With r2SCAN+U, we obtain for Ag2CuNiO4 (P2/m) a site moments (Cu) of 0.98 μB and a site moments (Ni) of -1.26 μB. Calculations on the (11-22) face of LiCuGe (P-6m2) with r2SCAN yield a work function of 4.05 eV. With r2SCAN, we obtain for BaMg2V2O8 (I4_1/acd) (at T = 600 K) a median free path (heat carriers) of 8.2 nm, a median speed (heat carriers) of 2.4 km/s and a median lifetime (heat carriers) of 3.4 ps. Calculations on the (10-12) face of LaCuSi (P6_3/mmc) with PBEsol yield a work function of 3.41 eV. With r2SCAN+rVV10, we obtain for a chemically disordered alloy of Pb0.756Ca0.244Se (Fm-3m) a formation energy of -1.06 eV per atom. With LDA, we obtain for ZrV2Se6 (P-31m) a density of states within about 0.2 eV of the Fermi level of 0.683 states/eV per atom, a spin polarisation near the Fermi level of 60.31 % and a largest spin moment on one atom of 1.012 μB. Calculations on Mg2AgN (Cmcm) with r2SCAN yield a field gradient Vzz (Ag) of -2.42 ×10²¹ V/m², a field gradient's asymmetry (Ag) of 0.73, a field gradient Vzz (N) of -2.59 ×10²¹ V/m², a field gradient's asymmetry (N) of 0.46, a quadrupole coupling size (N) of 1.28 MHz and a highest NQR line (N) of 1.11 MHz. With r2SCAN+rVV10, we obtain for C8H6CuN8 (C2/c) a formation energy of 0.17 eV per atom. Calculations on Sr2ZnIn3 (Pmm2) with r2SCAN yield a field gradient Vzz (Zn) of 7.95 ×10²¹ V/m², a field gradient's asymmetry (Zn) of 0.05, a quadrupole coupling size (Zn) of 23.5 MHz and a highest NQR line (Zn) of 7.03 MHz. With HSE06 + SOC, we obtain for electron carriers in Sn2O(CN2) (Pccn) a highest power factor over relaxation time (with a coefficient of at least 100 microvolt per K, 300 K) of 5.8 ×10¹⁰ W/(m K² s) and a highest power factor over relaxation time (with a coefficient of at least 100 microvolt per K, 600 K) of 21 ×10¹⁰ W/(m K² s). Calculations on Pd2CuSi4 (R-3m) with PBEsol yield a logarithmic mean energy of the phonons that couple of 11.1 meV, a London penetration depth without defects of 43 nm, a coherence length without defects of 100 nm, a spread of the superconducting gap over the Fermi surface of 49 % and a product of λ and the phonons' mean square energy of 276 meV². Calculations on VNbMoP3 (R3) ((0001)-plane biaxial strain: -0.8%) with r2SCAN yield a lowest optical phonon at the zone centre (negative if imaginary) of 206.1 cm⁻¹. With GFN1-xTB (tight binding), we obtain for Al4NP2As (Pm) a lowest optical phonon at the zone centre (negative if imaginary) of 66.70 cm⁻¹. With HSE06, we obtain for a N atom occupying an O site in amorphous Hf16.67Si16.67O66.67 (remark: this method missed its lab check; a learned potential made the glass; only 2 of 6 sites gave a value) a standard deviation over sites of the vertical level above valence band (charge +1 to 0) of 0.18 eV. Calculations on Bi2Mo3O12 (P2_1/c) (at T = 300 K) with r2SCAN yield a frequency below which heat is carried (50%) of 37 cm-1 and a frequency below which heat is carried (90%) of 562 cm-1. Calculations on a Zr atom occupying a La lattice site in La2Ti2O7 (P2_1) (site at 0.28 0.1 0.61, multiplicity 2, Wyckoff letter a) with HSE06 yield a zero phonon line (hole capture at charge 0) of 3.86 eV, a relaxation energy (hole capture at charge 0) of 1.06 eV, a mean phonon energy (hole capture at charge 0) of 77 meV, a lower bound on the Huang Rhys factor (hole capture at charge 0) of 13.8, a classical barrier to nonradiative capture (hole capture at charge 0) of 1.86 eV and an emission peak if radiative (hole capture at charge 0) of 2.80 eV. Calculations on C on S's site next to Cl on S's site in 2H-MoS2 (P63/mmc) with r2SCAN yield a binding energy (positive if they attract) (C_S(0) + Cl_S(+1) → C_S–Cl_S(+1)) of 0.22 eV, a binding energy (positive if they attract) (C_S(-1) + Cl_S(+1) → C_S–Cl_S(0)) of 0.66 eV and a binding energy (positive if they attract) (C_S(-1) + Cl_S(0) → C_S–Cl_S(-1)) of 0.91 eV. With r2SCAN+rVV10 shifted to the HSE06 gap, we obtain for C20H30Se (C2) a refractive index at 589 nm (at 26° from c) of 1.66, a refractive index at 589 nm (at 45° from a) of 1.69 and a refractive index at 589 nm (along b) of 1.81. With r2SCAN+rVV10 shifted to the HSE06 gap, we obtain for C7H11NO8Sr (P-1) a refractive index at long wavelengths of 1.69, an electronic permittivity of 2.85, a refractive index at 589 nm of 1.72, a birefringence at long wavelengths of 0.295, a birefringence at 589 nm of 0.325 and a Abbe number of 30. Calculations on Y3AgGeS7 (P6_3) (at T = 600 K) with r2SCAN yield a lattice thermal conductivity of 0.81 W/(m K), an isotopically pure lattice thermal conductivity of 0.82 W/(m K), a lattice thermal conductivity in 100 nm grains of 0.76 W/(m K), a lattice thermal diffusivity of 0.42 mm²/s, an isochoric heat capacity of 1.93 MJ/(m³ K) and a heat capacity weighted anharmonic linewidth percent of frequency of 5.8. With r2SCAN, we obtain for gamma-phase Ni2Zn11 an absorption of a small sphere in water (400 to 700 nm) of 9.3 μm²/μm³ and an absorption of a small sphere in water (700 to 1350 nm) of 2.6 μm²/μm³. Calculations on Bi2Mg4O9 (P-3c1) (at T = 300 K) with r2SCAN yield a frequency below which heat is carried in 100 nm grains (50%) of 72 cm-1 and a frequency below which heat is carried in 100 nm grains (90%) of 222 cm-1. Calculations on Rb2CaMgSb2 (P-4m2) with r2SCAN+rVV10 yield a gap slope with pressure of 125 meV/GPa, a calculated gap slope with log volume of -2.84 eV, a calculated least direct gap slope with log volume of -3.13 eV and a hydrostatic bulk modulus of 22.7 GPa. With M06-SX, we obtain for ZnTe (P6_422) a calculated widest gap near the Fermi level of 1.381 eV and a calculated gap between filled and empty levels of 1.381 eV. Experimentally, ZnTe (F-43m) has a band gap of 2.39 eV (2 K). With r2SCAN, we obtain for Sr2Mg4Au3In (P-4m2) an absorption of a small sphere in water (400 to 700 nm) of 30 μm²/μm³ and an absorption of a small sphere in water (700 to 1350 nm) of 3.7 μm²/μm³. Calculations on Cs4NdPm3Se8 (R-3m) with r2SCAN+rVV10 shifted to the HSE06 gap yield a refractive index at 589 nm (across c) of 2.50 and a refractive index at 589 nm (along c) of 2.37. With r2SCAN, we obtain for Hf8C4ON3 (R-3m) an elastic constant (C11) of 500 GPa, an elastic constant (C12) of 129 GPa, an elastic constant (C13) of 140 GPa, an elastic constant (C33) of 469 GPa, an elastic constant (C44) of 190 GPa and an elastic constant (C14) of -14.5 GPa. Calculations on Ag2AlBS4 (I-4) with r2SCAN (remark: signs depend on the cell's orientation) yield an electrons' part of the Pockels coefficient (r41) of -0.78 pm/V, an electrons' part of the Pockels coefficient (r63) of -0.72 pm/V, an electrons' part of the Pockels coefficient (r51) of 0.28 pm/V and an electrons' part of the Pockels coefficient (r13) of 0.26 pm/V. Calculations on TeSe3O8 (Pm) (+2% strain applied along the [010] axis) with r2SCAN+rVV10 yield an onset of strong absorption (10 per μm) of 4.263 eV, a reflectance at 589 nm of 14.24 %, a refractive index at 589 nm of 2.212, an extinction coefficient at 589 nm of 0.000, a refractive index at 193 nm of 2.096 and an extinction coefficient at 193 nm of 1.520. Calculations on CaY3Co (C2/m) with r2SCAN yield a volume of 30.4 Å³ per atom. Calculations on holes in KAgSe (P4/nmm) with HSE06 + SOC yield a Seebeck coefficient at 300 K (doping 1e+18 per cm³) of 533 μV/K, a Seebeck coefficient at 300 K (doping 1e+19 per cm³) of 336 μV/K, a Seebeck coefficient at 300 K (doping 1e+20 per cm³) of 152 μV/K and a Seebeck coefficient at 300 K (doping 1e+21 per cm³) of 61 μV/K. With r2SCAN+rVV10, we obtain for the (0001) face of MoSeS (P-3m1) (terminated by Se over Mo, from the bulk band edges) a surface ionization energy of 4.84 eV.